Calculated properties

Measurements on MgSe (Fm-3m) find a bulk modulus of 62.8 GPa (powder, energy-dispersive X-ray diffraction under pressure). According to r2SCAN, Reuss's bound at 300 K, B1 magnesium selenide has a Reuss bulk modulus K_R at 300 K (r2SCAN) of 62.4 GPa.

At the r2SCAN+rVV10, Reuss's bound at 300 K level, PrGeBi (space group Cmcm) shows a Reuss bulk modulus K_R at 300 K (r2SCAN) of 62.7 GPa.

Experiment gives TaN (P-6m2) a bulk modulus of 369 GPa (powder, synchrotron XRD in a diamond anvil cell to 41 GPa). At the r2SCAN, Reuss's bound at 300 K level, theta-tantalum(III) nitride (space group P-6m2) shows a Reuss bulk modulus K_R at 300 K (r2SCAN) of 350.5 GPa.